| Formula | Space group | Functional | Result | measured |
|---|---|---|---|---|
| WSe3 | P4/nmm | rev-vdW-DF2 | min. optical phonon freq. at Γ (imag. as negative) -73.78 cm⁻¹ | - |
| hcp Cd | - | PBEsol | min. optical phonon freq. at Γ (imag. as negative) 36.98 cm⁻¹; ρab (phonon-limited, 300 K) 8.956 μΩ cm; 300 K lattice-scattering resistivity along c 13.34 μΩ cm; electron-phonon interaction constant lambda 0.605; electron mean free path at 300 K 12.50 nm | resistivity 6.8 μΩ cm (hexagonal, single crystal, in the basal plane, 293 K), resistivity 7.79 μΩ cm (hexagonal, single crystal, along c, 273 K), electron–phonon coupling constant 0.4 |
| RbAuF4 | I4/mcm | DD-r2SCANH with spin-orbit coupling | lowest direct band-to-band transition energy minus band gap in DD-r2SCANH 0.00 eV | - |
| Cs2PoSe3 | Cm | r2SCAN+rVV10 | magnetic moment per atom 0.00 Bohr magnetons per atom | - |
| Cr2TaWO8 | Cmmm | r2SCAN | volume 10.7 Å³/atom | - |
| Cu2MgSiSe4 | Pmn21 | HSE06 | computed Eg^dir 2.11 eV | - |
| Rh2CrSb | I4/mmm | r2SCAN | volume 15.2 Å³/atom | - |
| NaCrSn2S6 | P-31m | r2SCAN+rVV10 | site magnetic moment (max.) 2.72 μ_B; spontaneous magnetization 0.00 T; energy of the lowest non-ferromagnetic order relative to the ferromagnetic state -30.2 meV per magnetic atom | - |
| orthorhombic MnP | Pnma | r2SCAN | computed band-gap energy 0.00 eV | band gap 0 eV (a metal, no gap) |
| GaAlP2 | P-4m2 | PBEsol | directionally averaged hole effective mass (harmonic mean) 0.287 m_e; G_VRH 49.17 GPa; Hill-averaged Young's modulus 123.8 GPa; c11 160.7 GPa; c12 33.46 GPa | - |
| InOF | R-3m | PBEsol | volume 11.9 Å³/atom | InOF (Fddd): volume 12.48 Å³/atom (diffraction) |
| PbBr2 | Pnnm | r2SCAN | volume 37.4 Å³/atom | PbBr2 (Pnma): volume 30.34 Å³/atom (diffraction) |